PBEsol gives the (110) surface of rutile MoO2 (space group P42/mnm) (3.5 Å film) a work function Φ of 5.7 eV. Experiment gives MoO2 (monoclinic distorted rutile, P21/c) a work function of 5.15 eV (VLEED).